DFT results

## Ti2Pd3Sn in P-3m1, No. 164
DFT-r2SCAN results
convex hull distance ΔE_hull: 74 meV/atom
cohesion energy: 4.72 eV per atom
density of states at the Fermi energy: 0.81 per eV per atom
γ_bare: 11.46 mJ/(mol K²)
calculated density: 9.00 g/cm3
formation energy with SOC: -0.566 eV per atom

## HoGa in Cmcm
DFT-r2SCAN results
convex hull distance ΔE_hull: 0.0 meV/atom
density of states at the Fermi energy: 0.54 per eV per atom
γ_bare: 2.56 mJ/(mol K²)
calculated density: 8.38 g/cm3
μ_net without 4f moments: 0.23 μB per formula unit

## Y5Co2Si in I4/mcm, No. 140
DFT-r2SCAN results
convex hull distance ΔE_hull: 52 meV/atom
cohesion energy: 4.61 eV per atom
density of states at the Fermi energy: 0.62 per eV per atom
γ_bare: 11.76 mJ/(mol K²)
calculated density: 5.20 g/cm3

## MnH2Se2 in C2/m, No. 12
r2SCAN+rVV10 results
convex hull distance ΔE_hull: 23 meV/atom
cohesion energy: 3.10 eV per atom
density of states at the Fermi energy: 0.09 per eV per atom
γ_bare: 1.05 mJ/(mol K²)
calculated density: 3.83 g/cm3

## YFe4Ga8 in I4/mmm, No. 139
DFT-r2SCAN results
convex hull distance ΔE_hull: 21 meV/atom
cohesion energy: 3.74 eV per atom
density of states at the Fermi energy: 0.40 per eV per atom
γ_bare: 12.3 mJ/(mol K²)
calculated density: 7.51 g/cm3

## Y6BiSb3As2 in C2/m, No. 12
r2SCAN+rVV10 results
convex hull distance ΔE_hull: 29 meV/atom
cohesion energy: 5.07 eV per atom
density of states at the Fermi energy: 0.12 per eV per atom
γ_bare: 3.4 mJ/(mol K²)
calculated density: 6.20 g/cm3
formation energy with SOC: -1.473 eV per atom

## Pd2Pt2P in Ccc2, No. 37
DFT-r2SCAN results
convex hull distance ΔE_hull: 25 meV/atom
cohesion energy: 4.94 eV per atom
density of states at the Fermi energy: 0.55 per eV per atom
γ_bare: 6.45 mJ/(mol K²)
calculated density: 14.22 g/cm3
formation energy with SOC: -0.334 eV per atom

## Zr20Ge13 in P2/m, No. 10
DFT-r2SCAN results
convex hull distance ΔE_hull: 12 meV/atom
cohesion energy: 5.85 eV per atom
density of states at the Fermi energy: 0.46 per eV per atom
γ_bare: 35.6 mJ/(mol K²)
calculated density: 7.07 g/cm3

## ErIrSn in P-62m
DFT-r2SCAN results
remark: 4f levels left out
convex hull distance ΔE_hull: 0.0 meV/atom
density of states at the Fermi energy: 0.60 per eV per atom
γ_bare: 4.26 mJ/(mol K²)
calculated density: 12.86 g/cm3
formation energy with SOC: -0.945 eV per atom

## Rb2MgTlSb2 in Ibam, No. 72
r2SCAN+rVV10 results
convex hull distance ΔE_hull: 30 meV/atom
cohesion energy: 2.44 eV per atom
density of states at the Fermi energy: 0.14 per eV per atom
γ_bare: 1.98 mJ/(mol K²)
calculated density: 4.98 g/cm3
formation energy with SOC: -0.535 eV per atom

## Rh5Pd in P4/mmm, No. 123
DFT-r2SCAN results
convex hull distance ΔE_hull: 37 meV/atom
cohesion energy: 5.18 eV per atom
density of states at the Fermi energy: 1.49 per eV per atom
γ_bare: 21.00 mJ/(mol K²)
calculated density: 12.35 g/cm3

## BaCeCuS4 in P21/m
DFT-r2SCAN results
convex hull distance ΔE_hull: 30 meV/atom
cohesion energy: 4.79 eV per atom
density of states at the Fermi energy: 0.19 per eV per atom
γ_bare: 3.15 mJ/(mol K²)
calculated density: 4.85 g/cm3

## Ti2Co2Sn in Cmmm, No. 65
DFT-r2SCAN results
convex hull distance ΔE_hull: 128 meV/atom
cohesion energy: 4.68 eV per atom
density of states at the Fermi energy: 0.60 per eV per atom
γ_bare: 7.05 mJ/(mol K²)
calculated density: 7.12 g/cm3
formation energy with SOC: -0.267 eV per atom

## Sr3In6Sn5 in Pmmn, No. 59
DFT-r2SCAN results
convex hull distance ΔE_hull: 65 meV/atom
cohesion energy: 2.93 eV per atom
density of states at the Fermi energy: 0.35 per eV per atom
γ_bare: 11.5 mJ/(mol K²)
calculated density: 6.07 g/cm3
formation energy with SOC: -0.354 eV per atom

## Ca2Pd2Sn in Fdd2, No. 43
DFT-r2SCAN results
convex hull distance ΔE_hull: 0.0 meV/atom
cohesion energy: 3.94 eV per atom
density of states at the Fermi energy: 0.20 per eV per atom
γ_bare: 2.40 mJ/(mol K²)
calculated density: 5.90 g/cm3
formation energy with SOC: -0.810 eV per atom

## TaIrAu in Imm2, No. 44
DFT-r2SCAN results
convex hull distance ΔE_hull: 64 meV/atom
cohesion energy: 6.54 eV per atom
density of states at the Fermi energy: 0.44 per eV per atom
γ_bare: 3.09 mJ/(mol K²)
calculated density: 19.47 g/cm3
formation energy with SOC: -0.391 eV per atom

## W4Cr9 in R-3m
DFT-r2SCAN results
convex hull distance ΔE_hull: 255 meV/atom
cohesion energy: 4.61 eV per atom
density of states at the Fermi energy: 0.66 per eV per atom
γ_bare: 20.2 mJ/(mol K²)
calculated density: 11.81 g/cm3
formation energy with SOC: 0.257 eV per atom

## Hf4Zn2CN in P-3m1, No. 164
DFT-r2SCAN results
convex hull distance ΔE_hull: 116 meV/atom
cohesion energy: 5.92 eV per atom
density of states at the Fermi energy: 0.44 per eV per atom
γ_bare: 8.32 mJ/(mol K²)
calculated density: 11.36 g/cm3
formation energy with SOC: -0.822 eV per atom

## YbGaGe in P63/mmc
DFT-r2SCAN results
convex hull distance ΔE_hull: 0.0 meV/atom
cohesion energy: 3.58 eV per atom
density of states at the Fermi energy: 0.43 per eV per atom
γ_bare: 3.03 mJ/(mol K²)
calculated density: 8.31 g/cm3
formation energy with SOC: -0.667 eV per atom

## Nb5Ni in Cmmm, No. 65
DFT-r2SCAN results
convex hull distance ΔE_hull: 81 meV/atom
cohesion energy: 6.14 eV per atom
density of states at the Fermi energy: 0.90 per eV per atom
γ_bare: 12.66 mJ/(mol K²)
calculated density: 8.64 g/cm3

## La2Rh3AuSb4 in P-4m2, No. 115
DFT-r2SCAN results
convex hull distance ΔE_hull: 38 meV/atom
cohesion energy: 4.66 eV per atom
density of states at the Fermi energy: 0.39 per eV per atom
γ_bare: 9.2 mJ/(mol K²)
calculated density: 9.41 g/cm3
formation energy with SOC: -0.878 eV per atom

## Mn2Rh3In in Cmmm, No. 65
DFT-r2SCAN results
convex hull distance ΔE_hull: 17 meV/atom
cohesion energy: 4.67 eV per atom
density of states at the Fermi energy: 0.42 per eV per atom
γ_bare: 5.94 mJ/(mol K²)
calculated density: 9.91 g/cm3

## ScPt9Sb2 in P4/mmm, No. 123
DFT-r2SCAN results
convex hull distance ΔE_hull: 93 meV/atom
cohesion energy: 5.49 eV per atom
density of states at the Fermi energy: 0.42 per eV per atom
γ_bare: 11.9 mJ/(mol K²)
calculated density: 17.31 g/cm3
formation energy with SOC: -0.434 eV per atom

## CaPtAs in I41md, No. 109
DFT-r2SCAN results
convex hull distance ΔE_hull: 7 meV/atom
cohesion energy: 4.69 eV per atom
density of states at the Fermi energy: 0.35 per eV per atom
γ_bare: 2.49 mJ/(mol K²)
calculated density: 8.00 g/cm3
formation energy with SOC: -1.124 eV per atom
experiment: Sommerfeld coefficient = 3.99 mJ/(mol K²) (from the normal-state heat capacity, on a polycrystal and a single crystal)